Table 3. Ionization energy of some elements
Element	IE (eV)
silicon	8.15
vanadium	6.75
bromine	11.81
iridium	8.97
rhodium	7.46
krypton	14.00
barium	5.21
technetium	7.12
plutonium	6.03
erbium	6.11